Laboratory data

| composition | unit cell volume [Å³], lab-measured |
|---|---|
| CoAs3 (skutterudite, Im-3, 32 atoms per cell, 298 K, powder X-ray diffraction) | 552.3 |
| La3SiAgSe7 (P63, Z = 2, diffraction) | 579.9 |
| Cs2IrF6 (P-3m1, Z = 1, 296 K, diffraction) | 169 |
| V2HgO6 (Pbca, 36 atoms per cell, diffraction) | 425.3 |
| ZnS (P63mc, 4 atoms per cell, diffraction) | 79.23 |
| Th3Sb4 (Th3P4 type (D7_3), I-43d, 28 atoms per cell, X-ray diffraction) | 823.2 |
| Pt (fcc, Fm-3m, 4 atoms per cell, 298 K) | 60.42 |
| NbO (Pm-3m, Z = 3) | 74.25 |